Simulation summary

| compound | symmetry | case | measured | functional | remark | result |
|---|---|---|---|---|---|---|
| chalcopyrite BeGeAs2 (102) | - | - | - | r2SCAN+rVV10 | - | γ_surf 1.12 J m⁻² |
| La2PtZn2 | C2/m | - | - | r²SCAN | - | ħω_p (intraband, unscreened) 3.28 eV; lowest principal unscreened plasma frequency 2.67 eV; energy of the lowest plasmon mode 12.16 eV; plasmonic quality factor −ε_1/ε_2 at 633 nm 0.87; solar absorptance at zero transmittance 36 %; daylight transmittance of a 10 nm film 39 % |
| CdZnS2 | Pmc21 | Cd_{i} defect | - | HSE06 | further charges may be stable | (2+/+) charge transition level above the VBM 2.01 eV; (2+/+) charge transition level below the CBM 0.61 eV; (+/0) charge transition level above the VBM 2.15 eV; (+/0) charge transition level below the CBM 0.46 eV |
| AgAsSe | Pbcn | - | - | r²SCAN | - | average volume per atom 25.4 Å3/atom |
| CuBSSe | Cc | - | - | BEEF-vdW | - | m_h* (harmonic average over directions) 0.426 m₀ |
| RbCrCl3 | C2/c | - | - | r2SCAN+U+rVV10 | - | 11 component of the elastic stiffness tensor in Voigt notation 37.0 GPa; 12 component of the elastic stiffness tensor in Voigt notation 12.5 GPa; 13 component of the elastic stiffness tensor in Voigt notation 10.0 GPa; 22 component of the elastic stiffness tensor in Voigt notation 39.5 GPa; 23 component of the elastic stiffness tensor in Voigt notation 9.4 GPa; 33 component of the elastic stiffness tensor in Voigt notation 43.2 GPa |
| Cu6InO8 | Fm-3m | - | - | r²SCAN | - | average volume per atom 12.7 Å3/atom |
| Sr-terminated SrMoO3(001) (cubic perovskite structure)–Pd(001) interface | - | - | - | r2SCAN+rVV10 | - | W_sep 1.67 J m⁻²; adhesion energy W_ad (capped at twice the metal's surface energy) 1.67 J m⁻²; angle of contact 102 degrees; interface distance d_int 2.64 Å |
| Ba2SrS3 | P-3m1 | at a temperature of 300 K | - | r2SCAN+rVV10 | - | median heat-carrier MFP 57 nm; median speed of heat-carrying phonons 2.2 km s⁻¹; median phonon lifetime (heat-carrying modes) 24 ps |
| SrAs | P-62m | - | - | r2SCAN+rVV10 | - | vibrational contribution to the free energy at 50 K 23 meV atom⁻¹; vibrational contribution to the free energy at 100 K 18 meV atom⁻¹; vibrational contribution to the free energy at 200 K -6 meV atom⁻¹; vibrational contribution to the free energy at 298 K -42 meV atom⁻¹; vibrational contribution to the free energy at 600 K -195 meV atom⁻¹; vibrational contribution to the free energy at 1000 K -458 meV atom⁻¹ |
| Rb2AgCl2F2 | I4/mmm | - | - | r²SCAN | - | principal component of the electric field gradient at the chlorine site 13.5 ×10²¹ V/m²; Cl quadrupolar asymmetry parameter η_Q 0.00; size of the Cl NMR quadrupolar coupling C_Q 26.7 MHz; maximum chlorine nuclear quadrupole resonance (NQR) frequency 13.3 MHz; principal component of the electric field gradient at the fluorine site 12.6 ×10²¹ V/m²; F quadrupolar asymmetry parameter η_Q 0.11 |
| Pd3Tl2Se2 | R-3m | - | - | r²SCAN | - | heat of formation -0.40 eV atom⁻¹ |
| MnGa2Te3S | P1 | - | - | r2SCAN+rVV10 | - | maximum phonon wavenumber 333 1/cm; ω_LO,max at Γ 333 1/cm; arithmetic mean of the phonon frequencies 149 1/cm; Debye temperature from the mean lattice vibrational frequency 286 K; width of the largest phonon bandgap 48 1/cm; energy of zero-point lattice vibrations 27.8 meV atom⁻¹ |
| BaPd2Si2 | C2/m | - | - | r²SCAN | - | lightness (L*) 73; CIELAB a* 1; b* 7; CIELAB chroma 7 |
| C3H6S4 | P21/c | - | - | r2SCAN+rVV10 | - | convex hull distance ΔE_hull 104 meV atom⁻¹; cohesive energy 3.85 eV atom⁻¹; crystal density 1.81 g/cc |
| Cd3BeSe4 | P-43m | V_{Be} defect | - | r2SCAN+rVV10 with HSE06 band edges | - | unpaired-spin count for q = +2 0.00; unpaired-spin count for q = -1 1; unpaired-spin count for q = -2 0.00 |
| Ta2Au | Fmmm | - | - | HSE06 | - | lowest q = 0 optical phonon frequency ν_opt (minus sign if imaginary) 68.73 1/cm |
| Mn4Co3Rh | I4/mmm | - | - | r²SCAN | - | volume magnetization μ_0M 1.97 T; spin polarization at the Fermi level 71 % |
| Al2SbTe4 | P4/nnc | - | - | r2SCAN+rVV10 | without LO-TO splitting | ω_max(Γ) 372 1/cm |
| Bi4SOSe2Cl4 | Cm | uniaxial [001] strain of +1.5% | - | HSE06+D3(BJ) | - | calculated bandgap energy 2.11 eV |
| ErGa6 | P4/nbm | - | - | r²SCAN | - | reflectance at a wavelength of 450 nm 67 %; reflectance at a wavelength of 550 nm 64 %; reflectance at a wavelength of 633 nm 67 %; reflectance at a wavelength of 650 nm 67 % |
| WAl14 | P42/mnm | - | - | r²SCAN | - | W 5d orbital occupancy per atom 5.5; occupied W 5d band center relative to the Fermi level -2.61 eV; Al 3p orbital occupancy per atom 2.1; occupied Al 3p band center relative to the Fermi level -4.48 eV |
| Cr2InAs3 | P3m1 | - | - | r2SCAN+rVV10 | - | crystal density 6.13 g/cc; decomposition energy (negative if stable) 101 meV atom⁻¹; cohesive energy 3.51 eV atom⁻¹; DOS(E_F) 0.11 per eV per atom |
| L12 TaRh3 | - | - | a = 3.86 Å (diffraction) | vdW-DF2 | - | lattice constant a 3.990 Å |